compound  space group  functional  result  experimental value
orthorhombic ZnZrHfN  #63  r2SCAN meta-GGA  bulk modulus B 155 GPa  -
CdMnS2  P3m1  r2SCAN meta-GGA  mean atoms-in-molecules (AIM) basin volume for Cd 20.0 Å³; mean atoms-in-molecules (AIM) basin volume for Mn 14.5 Å³; mean atoms-in-molecules (AIM) basin volume for S 29.7 Å³  -
tetragonal Ga<sub>2</sub>Ir<sub>5</sub>Ta  #139  r2SCAN meta-GGA  density 18.50 g/cm³; E<sub>coh</sub> per atom 6.69 eV per atom; D(E<sub>F</sub>) 0.665 per eV per atom  -
FeGa3  P42/mnm  r2SCAN meta-GGA  phonon cutoff frequency 380 1/cm; frequency of the uppermost LO branch as q → 0 380 1/cm; first moment of the normalized phonon density of states 187 1/cm; Debye temperature Θ<sub>D</sub> based on the mean phonon frequency ⟨ω⟩ 359 K; largest gap in the vibrational density of states (VDOS) 0 1/cm; zero-point vibrational energy 34.8 meV per atom  Debye temperature = 382 K (single crystal, calorimetric, T^3 term of heat capacity below 3 K)